formula	space group	system	functional	cell volume per atom [A^3/atom]	experimental value
BaSeBr	Immm	-3% uniaxial strain along [010]	PBEsol	35	-
Li$_{2}$ZnSi	P6$_{3}$/mmc	-	r2SCAN	16	Li2ZnSi (P-3m1): volume = 16.06 Å³/atom (diffraction)
TaNb$_{4}$C$_{5}$	R$\bar{3}$m	at 6 GPa	PBEsol	11	-
YSc$_{2}$N$_{3}$	P$\bar{3}$m1	-	HSE06	12	-
PrPO$_{4}$	P2$_{1}$/c	-	r2SCAN	13	volume = 12.30 Å³/atom (diffraction)
Sc$_{5}$As$_{2}$Te$_{4}$	P2/m	-	r2SCAN	26	-
Zr$_{2}$Sn	I4/mcm	-	OFR2	22	-
MgW2O6	P21/c	-	PBEsol	11	-